Calculated properties

| formula | space group | case | method | remark | result | experimental value |
|---|---|---|---|---|---|---|
| P-Ti$_{3}$AlC (100) on top of rhombohedral LaCuO$_{2}$ (01$\bar{1}$2) | - | - | r2SCAN+rVV10 | - | shortest interatomic distance across the interface 1.81 Å; dipole potential step across the interface 1.44 eV | - |
| Cs2PtCl4 (cesium tetrachloroplatinate(II)) | P4/mmm, tetragonal | - | WC | - | calculated maximum gap around the Fermi energy 2.082 eV; calculated energy separation between the highest filled and lowest empty states 2.082 eV | - |
| AlTi$_{4}$N$_{3}$ MAX phase | - | -2.4% biaxial strain in the (0001) plane | GFN1-xTB (tight binding) | - | cell volume per atom 10 Å^3/atom | unstrained AlTi4N3 (P63/mmc): volume 11.33 Å³/atom (diffraction) |
| CoOBr | Pmmn | - | HSE06 | - | calculated smallest valence-to-conduction band gap at the same k-point 2.353 eV | - |
| Ba2SrGa2O6 | I4/mmm | - | r²SCAN | - | electron effective mass m* 0.40 mₑ | - |
| RbK2TlCl4 | P2/m | - | PBEsol | - | lowest optical phonon frequency at Γ (imaginary shown as negative) 36.40 cm^-1; direction-averaged optical dielectric constant 2.813; direction-averaged n(0) 1.677 | - |
| C4H5ClN2O4 | P21/c | - | r2SCAN+rVV10 | - | principal component of the electric field gradient at the chlorine site 0.30 ×10²¹ V/m²; asymmetry parameter of the electric field gradient at Cl 0.58; Cl quadrupolar coupling constant C$_{Q}$ (absolute value) 0.584 MHz; Cl NQR frequency ν$_{NQR}$ (highest line) 0.308 MHz | - |
| Ga$_{2}$Cr$_{3}$V$_{3}$ | R32 | (10$\bar{1}$1) surface, terminated by half a plane of Cr, with VCrGa beneath | r²SCAN | - | displacement of surface chromium atoms away from the middle of the slab -0.01 Å | - |
| Al$_{7}$Zn$_{7}$CuGeP$_{8}$S$_{8}$ | R3m | - | r2SCANh | - | calculated energy band gap 1.5 eV | - |
| SnO on HgI2 | - | - | HSE06 with r2SCAN's spin-orbit shift | - | calculated energy gap of HgI$_{2}$ 2.56 eV; calculated energy gap of SnO 3.96 eV | - |
| zinc metasilicate ilmenite | - | - | r²SCAN | - | electron effective mass m* 0.36 mₑ | - |
| Sn$_{2}$Ni$_{8}$CoS$_{2}$ | I$\bar{4}$m2 | - | r²SCAN | - | modulus of rigidity 53 GPa | - |
| CdRa$_{2}$B$_{6}$O$_{12}$ | R$\bar{3}$ | - | r²SCAN | - | bandgap (r2SCAN, SOC not included) 4.94 eV | - |
| Zn$_{6}$Gd$_{2}$Ge$_{3}$ | P$\bar{6}$2m | - | r²SCAN | - | electronic DOS at the Fermi energy 0.14 per eV per atom | - |
| ordered Mg$_{0.5}$Hg$_{0.5}$O | R$\bar{3}$m | self-trapped hole (STH) | r²SCAN | no self-trapped carrier was found | trapping energy 0.00 eV | - |
| ZnEuAsH | P3m1 | - | HSE06 | - | calculated direct gap E$_{g}$^dir 1.38 eV | - |
| In$_{3}$Ta$_{4}$Zr$_{2}$C$_{3}$ | C2/c | - | r²SCAN | - | In 5p electron count per atom (filled states) 2.2; indium 5p band centre (filled states only, Fermi level at zero) -3.42 eV; C 2p electron count per atom (filled states) 3.2; carbon 2p band centre (filled states only, Fermi level at zero) -4.75 eV | - |
| Pb(001) on TiO2(110) (rutile structure) | - | - | r2SCAN+rVV10 | - | separation between the metal and substrate slabs 2.29 Å | - |
| BiSrO$_{3}$ | R$\bar{3}$c | - | r²SCAN | - | 4d-projected local density of states at the Fermi level per eV per strontium atom 0.013; 6s-projected local density of states at the Fermi level per eV per bismuth atom 0.24; 6p-projected local density of states at the Fermi level per eV per bismuth atom 0.049; 2p-projected local density of states at the Fermi level per eV per oxygen atom 0.18 | - |
| MnTl$_{3}$K$_{3}$O$_{8}$ | R$\bar{3}$m | - | r²SCAN | - | cell volume per atom 16 Å^3/atom | - |
| silicon phosphide (SiP) | R$\bar{3}$m | at 3 GPa | SevenNet-l3i5+D3(BJ) (machine-learned potential) | - | lowest optical phonon frequency at Γ (imaginary shown as negative) 88.08 cm^-1 | - |
| CaBa$_{2}$Se$_{3}$ | P$\bar{3}$m1 | at 300 K | r2SCAN+rVV10 | - | frequency below which phonons contribute 50% of κ$_{L}$ 54 cm^-1; frequency below which phonons contribute 90% of κ$_{L}$ 106 cm^-1 | - |
| C$_{5}$FeS$_{5}$ | C2/c | - | HSE06+BSE | - | first bright exciton energy E$_{X}$ 2.006 eV | - |
| BiAu$_{2}$Pd$_{5}$Ca$_{2}$ | P4/mbm | - | r²SCAN | - | modulus of rigidity 28 GPa; Young's modulus E 77 GPa | - |